Q: What does r²SCAN+rVV10 with HSE06 band edges give for F vacancy in SrSb2F12 [P-1] (site 2i at 0.44 0.79 0.09) (remark: further charges may be stable)?
A: The FWHM at 300 K of the luminescence from hole capture by a centre of charge 0 is 0.80 eV.

Task: estimate the DFT-r2SCAN result for FeIr3Al2 [P4/mmm].
Answer: magnetic moment 0.73 μB per atom

Task: estimate the DFT-PBEsol result for ordered HgS0.25Te0.75 [R3m].
Answer: volume per atom 32.1 Å^3/atom

Task: estimate the DFT-r2SCAN result for La2GeSi2 [Cmcm].
Answer: main component Vzz of the EFG tensor at Ge 9.51 ×10²¹ V/m², electric field gradient asymmetry η at the germanium nucleus 0.98, absolute value of the nuclear quadrupole coupling constant of germanium 45.1 MHz and highest-frequency Ge NQR line 6.89 MHz

Q: What does DFT-r2SCAN give for PtSi/a-Al2O3 (remark: a learned potential made the glass; this method failed a lab check: effective work function on HfO₂)?
A: The effective work function of the metal on the dielectric is 4.49 eV.

Task: estimate the DFT-HSE06 result for K2TlGaBr4 [P2/m].
Answer: calculated E_gap 3.90 eV

Q: What does DFT-HSE06 give for a nearest-neighbor Sn(Ga)–C(O) pair in monoclinic Ga2O3?
A: The Eb for C(O) (q = 0) + Sn(Ga) (q = +1) -> (C(O)–Sn(Ga)) (q = +1) (positive = bound) is 0.25 eV and the Eb for C(O) (q = -2) + Sn(Ga) (q = +1) -> (C(O)–Sn(Ga)) (q = -1) (positive = bound) is 1.56 eV.

Q: What does DFT-r2SCAN give for LaGaOS2 [Pca2_1]?
A: The wavenumber of the most intense infrared band is 277 1/cm, the integrated intensity of the strongest infrared absorption band is 696 km/mol, the total IR intensity is 3178 km/mol and the ωLO,max is 522 1/cm.

Q: What does DFT-r2SCAN give for ZnTe [P6_3mc]?
A: The volume per atom is 28.6 Å^3/atom.
In experiments on ZnTe (F-43m), the volume is 28.22 Å³/atom (diffraction).

Task: estimate the r²SCAN+rVV10 result for RaGdAgSe3 [Cmcm].
Answer: T_MFA 2.5 K and TCW -3.9 K

Q: What does r²SCAN with spin–orbit coupling give for BiSeI [Pnma] (remark: The undoped crystal's own electrons and holes change the coefficient by 10 μV/K or more up to 10¹⁸ per cm³ at 900 K, and the second set's often at heavier doping and lower temperature too. Those values hang on the gap, and on giving electrons and holes the same relaxation time. r2SCAN usually makes a gap too narrow. HSE06 gives these bands a gap of 1.39 eV)?
A: The intrinsic S at T = 600 K (DOS scattering model) is -643 uV/K and the intrinsic S at T = 900 K (DOS scattering model) is -512 uV/K.

Task: estimate the r²SCAN+D4 result for MgCd2S3 [P-3m1] (-0.5% biaxial strain in the (0001) plane).
Answer: strain energy 0.585 meV per atom and average of the two in-plane principal stresses (tension taken as positive) -0.777 GPa